r2SCAN+rVV10 shifted to the HSE06 gap gives Tl3Ca2US6 (C2/m) a calculated absorption onset energy minus bandgap of 0.59 eV, an absorption threshold for vertical transitions at α = 10 μm⁻¹ of 3.09 eV, a linear absorption coefficient (direct transitions, 589 nm) of 0.00 per μm and an ideal solar cell efficiency for a 0.5 μm thick absorber with direct absorption only of 6.9 %.
HSE06 predicts that SrAg2SnS3Se (P1) (-1.5% uniaxial deformation along [010]) has a calculated direct gap Eg,dir of 1.859 eV, an E_strained − E_unstrained of 0.582 meV per atom and an axial stress under uniaxial loading (tensile positive) of -0.443 GPa.
r2SCAN predicts that Mg2In (P-62m) has an optical reflectivity R at 450 nm of 83 %, an optical reflectivity R at 550 nm of 81 %, an optical reflectivity R at 633 nm of 80 % and an optical reflectivity R at 650 nm of 79 %.
r2SCAN predicts that Zr2Ga (I4/mcm) has a cell volume per atom of 20.4 Å3/atom. Measurements on Zr2Ga (I4/mcm) find a volume of 20.39 Å³/atom (diffraction).
r2SCAN with hybrid band edges predicts that amorphous HfSrO3 on GaN (remark: a learned potential made the glass) has a valence band discontinuity ΔEv (positive if higher in GaN) of 0.778 eV.
HSE06 gives the Ag_i defect in silver zinc phosphate (P21/c) a (1+/0) defect level above the top of the valence band of 3.00 eV, a (1+/0) defect level below the bottom of the conduction band of 0.59 eV, a (0/1-) defect level above the top of the valence band of 3.05 eV and a (0/1-) defect level below the bottom of the conduction band of 0.54 eV.
r2SCAN gives GaCrS3 (Pnma) a max. phonon frequency of 409 cm-1, a highest LO phonon frequency at Γ of 407 cm-1, an average phonon frequency ⟨ω⟩ of 246 cm-1, a Debye temperature from the mean phonon frequency of 471 K, a largest phonon band gap of 0 cm-1 and a zero-point energy (ZPE) of 45.7 meV per atom.
r2SCAN gives Ta2CoP (P21/m) a site-projected magnetic moment of Co of 0.40 μB.
r2SCAN with HSE06 band edges gives the Nb3Ir/InGaP2(110) contact (remark: this method failed its lab check) a p-type barrier height of 1.26 eV.
HSE06 gives a nearest-neighbor B_Ga–Vac_Ga pair in ZB gallium(III) arsenide (remark: B_Ga–v_Ga can rearrange into a lower defect) a μ_spin(q = -1) of 2 μB, a μ_spin(q = -2) of 1 μB and a μ_spin(q = -3) of 0 μB.
HSE06 + SOC predicts that electrons as charge carriers in CsCa(NO2)3 (R3) (remark: The electrons are so heavy that they may hop rather than move in bands, which the calculation assumes) has a thermoelectric power (TEP) at 600 K with doping of 1e+18 per cubic centimetre of -816 μV/K, a thermoelectric power (TEP) at 600 K with doping of 1e+19 per cubic centimetre of -618 μV/K, a thermoelectric power (TEP) at 600 K with doping of 1e+20 per cubic centimetre of -420 μV/K and a thermoelectric power (TEP) at 600 K with doping of 1e+21 per cubic centimetre of -223 μV/K.
r2SCAN + SOC predicts that p-type conduction in Tl2HgSiSe4 (I-42m) (remark: The undoped crystal's own electrons and holes change the coefficient by 10 μV/K or more up to 10¹⁸ per cm³ at 900 K, and the second set's often at heavier doping and lower temperature too. Those values hang on the gap, and on giving electrons and holes the same relaxation time. r2SCAN usually makes a gap too narrow. HSE06 gives these bands a gap of 1.10 eV) has a thermoelectric power (TEP) at 900 K with doping of 1e+18 per cubic centimetre of 421 μV/K, a thermoelectric power (TEP) at 900 K with doping of 1e+19 per cubic centimetre of 441 μV/K, a thermoelectric power (TEP) at 900 K with doping of 1e+20 per cubic centimetre of 252 μV/K and a thermoelectric power (TEP) at 900 K with doping of 1e+21 per cubic centimetre of 108 μV/K.
r2SCAN predicts that TaPd2 (Immm) has a lightness (L*) of 76, a color coordinate a* of 1, a CIELAB b* (+ yellow, − blue) of 0.00 and a CIELAB chroma C* of 1.
HSE06 gives LuIrCoIn (F-43m) (remark: without LO-TO splitting) an ω_max(Γ) of 188 cm-1.
PBE predicts that α-manganese(II) sulfate has a unit-cell parameter a of 5.336 Å, a b-axis length of 8.199 Å and a c of 6.917 Å. Experimentally, it has a = 5.267, b = 8.046, c = 6.848 Å (diffraction, on the paper's own axes).
r2SCAN+rVV10 predicts that AuCu3-type TmIn3(110)/orthorhombic NdGaO3(001) has a shortest interatomic distance across the interface of 2.12 Å and an interface dipole of -0.18 eV.
r2SCAN gives W3S2 (I4/mmm) (constrained to the Nb3S2 lattice) a density of states N(E) averaged over approximately EF ± 0.2 eV of 0.791 states/eV per atom.
r2SCAN predicts that SrCr2C2 (I4/mmm) (under biaxial strain of +1% in the (001) plane) has a cell volume per atom of 14.7 Å3/atom.
r2SCAN with HSE06 band edges gives the Vac_Cu defect in Cu2P7 (C2/m) (Wyckoff 4i, at 0.38 0 0.21 in direct coordinates) a (0/1-) defect level above the top of the valence band of 0.04 eV and a (0/1-) defect level below the bottom of the conduction band of 1.24 eV.
r2SCAN+rVV10 with HSE06 band edges predicts that a rhombohedral CuRhO2(01-12)/cubic Si(100) stack has a valence band discontinuity ΔEv (positive if higher in CuRhO2) of -0.66 eV and a conduction band discontinuity ΔEc (positive if higher in CuRhO2) of 0.52 eV.
r2SCAN+U predicts that olivine manganic phosphate (remark: without LO-TO splitting) has an ω_max(Γ) of 1181 cm-1.
r2SCAN predicts that Zr2Cu4Zn5 (Fmmm) has an electric field gradient Vzz at Zr of 7.18 ×10²¹ V/m², a η of the EFG at Zr of 0.01, a Zr quadrupolar coupling constant CQ (absolute value) of 30.6 MHz, a highest NQR transition frequency for Zr of 9.17 MHz, an electric field gradient Vzz at Cu of -2.12 ×10²¹ V/m² and a η of the EFG at Cu of 0.48.
r2SCAN gives Tl2Cr2TeS6 (C2/m) a formation enthalpy of -0.61 eV/atom.
r2SCAN predicts that Ni2PdAl2 (P4/mbm) has a dNN(Ni–Al) of 2.38 Å and a Pd–Pd nearest-neighbor distance of 2.68 Å.